| compound | symmetry | case | experiment | theory | result |
|---|---|---|---|---|---|
| orthorhombic bismuth chromite | - | - | BiCrO3 (perovskite, C2/c): density 8.715 g/cm³ (from unit-cell volume) | r2SCAN+U | density 8.80 g/cm^3; signed distance to the hull of all other phases (positive above) 19 meV atom⁻¹ |
| Heusler Cu₂CoSn | - | - | - | DFT-PBEsol | magnetic moment 0.00 μ_B/atom |
| HfCoGa₅ | P4/nmm, no. 129 | - | - | DFT-r2SCAN | density 8.99 g/cm^3; signed distance to the hull of all other phases (positive above) 249 meV atom⁻¹; cohesive energy 3.71 eV/atom; DOS at the Fermi level 0.35 per eV per atom |
| K₂NaGaAs₂ | Ibam, no. 72 | - | - | DFT-HSE06 | calculated minimum direct band gap 1.70 eV |
| MgGeN₂ (magnesium germanium nitride) | R3m, no. 160 | - | MgGeN2 (Pna21): density 4.41 g/cm³ (X-ray density, X-ray powder diffraction) | DFT-PBEsol | a 3.200 Å; lattice parameter c 16.20 Å; density 4.334 g/cm^3; average nearest-neighbor distance ⟨d_NN⟩ 1.876 Å; min. Ge–1NN distance 1.759 Å; d_max from Ge to its first coordination shell 1.994 Å |
| Eu₂PH | R3̄m, no. 166 | - | - | DFT-r2SCAN | density 6.05 g/cm^3; signed distance to the hull of all other phases (positive above) 103 meV atom⁻¹; cohesive energy 3.53 eV/atom; DOS at the Fermi level 0.70 per eV per atom |
| diboron trioxide-I | - | - | density 2.56 g/cm³ (B2O3-I (hexagonal)) | DFT-HSE06 | calculated minimum direct band gap 8.63 eV; density 2.42 g/cm^3 |
| ordered Hf₀.₅Zr₀.₅SiO₄ | I4̄m2, no. 119 | - | - | PET-OMAD-S (machine-learned potential) | modulus of rigidity (Hill average) 103.6 GPa; E_VRH 268.3 GPa; maximum zone-centre phonon frequency ω_max of the modelled cell 993.3 1/cm; ΔH_mix relative to HfSiO₄ (I41/amd) and ZrSiO₄ (I41/amd) 0.345 meV atom⁻¹; isotropic Poisson ratio (VRH) 0.294; longitudinal wave velocity of the polycrystalline aggregate 7.824 km/s |
| NaLi2TaTe4 | P-42m | - | - | DFT-r2SCAN | density 3.61 g/cm^3; signed distance to the hull of all other phases (positive above) 43 meV atom⁻¹; cohesive energy 3.44 eV/atom |
| wurtzite CdSe | P63mc | - | thermal conductivity 7.2 W/(m K) (polycrystal, 295 K, less the electrons' part, laser flash), thermal conductivity 6.2 W/(m K) (hexagonal, point group 6mm, single crystal, in the basal plane, 293 K), thermal conductivity 6.9 W/(m K) (hexagonal, point group 6mm, single crystal, along c, 293 K) | DFT-PBEsol | min. optical phonon freq. at Γ (imag. as negative) 32.74 1/cm; lattice thermal conductivity at 300 K, averaged over x, y and z 7.428 W m⁻¹ K⁻¹; κ_L perpendicular to c at 300 K 7.121 W m⁻¹ K⁻¹; lattice thermal conductivity parallel to c (300 K) 8.043 W m⁻¹ K⁻¹; mean κ_lat of the monoisotopic crystal at T = 300 K 7.637 W m⁻¹ K⁻¹ |
| Li₃BeBrF₄ | R3m, no. 160 | - | - | PBE0 | E_g (PBE0) 8.10 eV |
| ordered Ge₀.₅Si₀.₅C | R3m, no. 160 | - | - | DFT-PBE | reciprocal of the direction-averaged inverse hole effective mass 0.384 m0 |
| orthorhombic germanium(II) sulfide | - | - | volume 20.48 Å³/atom (diffraction) | DFT-HSE06 | volume 21.9 Å³/atom |
| BaCuScTe₃ | Cmcm, no. 63 | - | - | DFT-HSE06 | calculated bandgap 0.86 eV |
| ordered Sc₀.₅Al₀.₅N | Pna2₁, no. 33 | -1.5% biaxial strain parallel to (100) | - | DFT-PBEsol | static dielectric constant ε_0 14.1 |
| Li₈SnAs | R3̄m, no. 166 | - | - | DFT-PBE | volume 16.6 Å³/atom |